First-principles data

Compound, Symmetry, System, Functional, Remark, Result, experimental value
AcRh2O6, P-31m, -, r²SCAN, -, distance to the next valence band of its spin 0.03 eV, -
MgCd3Hg2Se2Te4, P1, -, PET-OMat-S (machine-learned potential), -, bulk modulus 36 GPa, -
defect chalcopyrite MnGa2S4, -, 600 K, r²SCAN, -, frequency below which heat is carried in 100 nm grains (50%) 58 cm-1; frequency below which heat is carried in 100 nm grains (90%) 96 cm-1, -
Y6Pd2C, C2/m, -, HSE, -, volume 24.9 Å³/atom, -
GaNbO4, I-4m2, fixed AlNbO4 cell, HSE, -, calculated smallest direct gap 3.697 eV, -
Ba4CaMn2O9, P321, -, r2SCAN+U, -, largest spin moment within a sphere 2.60 μB; mean spin splitting in the top 1 eV of filled states 0.006 eV; mean spin splitting in the bottom 1 eV of empty states 0.004 eV; best other order less best altermagnet 0.5 meV per magnetic atom, -
BaAg2S2, P-3m1, S 2p3/2 core level, HSE, -, binding energy from the valence band top 160.12 eV, -
C7H3Li2NO4, C2/c, -, r2SCAN+rVV10, -, electron mass (at 2° from [101]) 2.4 m_e; electron mass (along b) 22 m_e; electron mass (at 3° from [10−1]) 35 m_e, -
rutile GeO2, P42/mnm, Sb on Ge's site next to a vacancy of Ge, HSE, the host may rearrange around Sb_Ge–v_Ge(+3); a lower state of Sb_Ge–v_Ge(+3) may be missing, metastable transition level above valence band (+3/+2) 1.32 eV; metastable transition level below conduction band (+3/+2) 2.42 eV, -
CuNi3Pd2Te8, R3m, -, r²SCAN, -, mean Bader basin volume (Cu) 17.2 Å³; mean Bader basin volume (Ni) 12.5 Å³; mean Bader basin volume (Pd) 21.0 Å³; mean Bader basin volume (Te) 28.9 Å³, -
ScIn2Se4, R-3m, -, r2SCAN+rVV10, -, absorption of a small sphere in water (400 to 700 nm) 3.8 μm²/μm³; absorption of a small sphere in water (700 to 1350 nm) 7.3 μm²/μm³, -
Pt3P2S8, P-3m1, -, r2SCAN+rVV10 and r2SCAN, -, electron Frohlich coupling 0.233; electron polaron binding 11 meV; electron polaron mass 0.68 m_e; mean longitudinal polar phonon 46 meV, -
HfWSi, Pnma, -, r²SCAN, -, states at the Fermi level 0.36 per eV per atom, -
NbMnRu2, P4/mmm, -, r²SCAN, -, volume 14.9 Å³/atom, -
Li2Mg2TlGaO6, C2, -, optB86b-vdW, -, hole mass (harmonic mean over directions) 1.060 m_e, -
ThNF, R-3m, -, r²SCAN, -, calculated band gap 2.58 eV, band gap = 3.0 eV (approximate experimental value)
AgBiTe2, R-3m, -, r2SCAN with spin–orbit coupling, "The undoped crystal's own electrons and holes change the coefficient by 10 μV/K or more up to 10²⁰ per cm³ at 300 K, up to 10²⁰ at 600 K and up to 10²¹ at 900 K, and the second set's often at heavier doping and lower temperature too. Those values hang on the overlap, and on giving electrons and holes the same relaxation time. r2SCAN can close a real gap. HSE06 gives these bands a gap of 0.15 eV", "undoped conductivity over relaxation time (a, 300 K) 7.8 ×10¹⁸ per Ω m s; undoped conductivity over relaxation time (a, 600 K) 21 ×10¹⁸ per Ω m s; undoped conductivity over relaxation time (a, 900 K) 39 ×10¹⁸ per Ω m s; undoped conductivity over relaxation time (c, 300 K) 8.7 ×10¹⁸ per Ω m s; undoped conductivity over relaxation time (c, 600 K) 23 ×10¹⁸ per Ω m s; undoped conductivity over relaxation time (c, 900 K) 42 ×10¹⁸ per Ω m s", -
Y2Nb3Ge4, Pnma, -, r²SCAN, -, states at the Fermi level per eV per atom of its element (Y 4d) 0.25; states at the Fermi level per eV per atom of its element (Nb 4d) 0.65; states at the Fermi level per eV per atom of its element (Ge 4s) 0.005; states at the Fermi level per eV per atom of its element (Ge 4p) 0.096, -
P63/mmc Be(0001) on P-3m1 Ge2Sb2Te5(0001), -, -, r2SCAN+rVV10 with HSE06 band edges, this method failed a lab check: a barrier's change between two metals on one substrate, electron barrier 0.22 eV; hole barrier 0.11 eV, -
CsLi2Br3, Pbcn, -, r2SCAN+rVV10, -, energy above hull 7 meV/atom; cohesive energy 3.25 eV/atom; density 3.56 g/cm³, -
ZrMoN2, Pnma, -, r²SCAN, -, nearest neighbours (Mo–N) 2.12 Å; nearest neighbours (Zr–N) 2.27 Å, -
La3Ga4Ge, I4/mcm, -, r²SCAN, -, absorption of a small sphere in water (400 to 700 nm) 16 μm²/μm³; absorption of a small sphere in water (700 to 1350 nm) 6.7 μm²/μm³, -
zinc-blende AlP, -, interstitial P, HSE, -, transition level above valence band (+3/+1) 0.07 eV; transition level below conduction band (+3/+1) 2.22 eV; transition level above valence band (+1/0) 1.39 eV; transition level below conduction band (+1/0) 0.90 eV; transition level above valence band (0/-1) 1.42 eV; transition level below conduction band (0/-1) 0.87 eV, -
Sc4In2O9, P-3c1, holes, r2SCAN with spin–orbit coupling, -, Seebeck coefficient at 300 K (doping 1e+18 per cm³) 741 μV/K; Seebeck coefficient at 300 K (doping 1e+19 per cm³) 543 μV/K; Seebeck coefficient at 300 K (doping 1e+20 per cm³) 347 μV/K; Seebeck coefficient at 300 K (doping 1e+21 per cm³) 165 μV/K, -
V3In, Cmcm, -, r²SCAN, -, formation energy 0.01 eV/atom, -
Zr4FeCo, I422, -, r²SCAN, -, shear modulus 31.9 GPa; Young's modulus 87.2 GPa; Poisson ratio 0.37; density 7.08 g/cm³; hydrostatic bulk modulus 110 GPa; universal anisotropy index 1.1, -
MnFe2ZnN, P4/mmm, -, DFT-LDA, -, density of states within about 0.2 eV of the Fermi level 0.999 states/eV per atom; spin polarisation near the Fermi level -15.86 %; largest spin moment on one atom 2.341 μB, -
Cu3Pd3Te8, R-3m, -, r2SCAN+rVV10, -, formation energy -0.19 eV/atom, -
Fe4CoGa, P4/mmm, -, r²SCAN, -, shear modulus 57 GPa, -
Sr2V2O7, P-1, -, r²SCAN, -, r2SCAN gap without the coupling 3.21 eV, -
TiAgAu, P4/nmm, -, r²SCAN, -, states at the Fermi level 0.45 per eV per atom, -
wurtzite BeO, -, B-B pair (B_Be–B_Be), HSE, the host may rearrange around B_Be–B_Be(-4); B_Be–B_Be(-4) may not be converged, metastable transition level above valence band (-3/-4) 7.61 eV; metastable transition level below conduction band (-3/-4) 1.96 eV, -